Compound & Space group & Method & Bulk modulus [GPa] & experiment \\
\hline
hexagonal lanthanum oxysulfide & P-3m1 & PBEsol & 108 & - \\
orthorhombic magnesium silicon nitride & - & r²SCAN & 186 & bulk modulus = 184 GPa (powder) \\